First-principles data

* Mn2Ta (Fd-3m): DFT (PBE) V/N 13.2 A^3/atom; vs observed: Mn2Ta (P63/mmc): volume = 13.26 Å³/atom (diffraction)
* CaY2Co2Ni7 (R-3m): DFT (r2SCAN) magnetic moment per atom 0.44 μB per atom
* CdMgS2 (P3m1): PET-MAD-S 1.6 (machine-learned potential) E_form -1.25 eV/atom
* BHf2I (P6_3/mmc): DFT (r2SCAN) G-modulus 65.9 GPa, Young's modulus E 159 GPa